Calculated properties

| Crystal | Symmetry | System | Functional | Theoretical band-gap energy [eV] | experiment |
|---|---|---|---|---|---|
| ordered Mg0.8Cd0.2Te | I-4 | - | DD-r2SCANH with spin-orbit coupling | 3.29 | - |
| TiCr5P3 | P2_1/m | - | r2SCAN meta-GGA | 0.00 | - |
| HgS (mercury(II) sulfide) | Cmc2_1 | - | HSE06 hybrid DFT | 0.51 | HgS (P3221): band gap 2.27 eV (roughly, an optical gap, at an unstated temperature) |
| MnB2O4 | C2/c | - | HSE06 hybrid DFT | 5.88 | - |
| Y2BiWO8 | Cmmm | - | r2SCAN meta-GGA | 0.00 | - |
| C13H18ClNO | P-1 | - | HSE06 hybrid DFT | 4.69 | - |
| InGaZnO4 (indium gallium zinc oxide) | R3m | - | evGW0@r2SCAN | 3.35 | InGaZnO4 (R-3m): band gap 3.27 eV (powder, optical gap) |
| Ti2Mo2Se5Te3 | P3m1 | +3% biaxial strain in the (0001) plane, other dimensions held | SCAN | 0.00 | - |
| Ag2B2SSe3 | C2 | C2 order with 33% unlike pairs | DFT-LDA | 1.76 | - |
| MgCr2O6 | Amm2 | - | HSE06 hybrid DFT | 3.88 | - |
| ordered Ca3As1.5P0.5 | Cm | on the lattice of Sr6As3P | r2SCAN0 | 2.18 | - |
| Ca2MgO3 | Immm | - | evGW0@r2SCAN | 6.59 | - |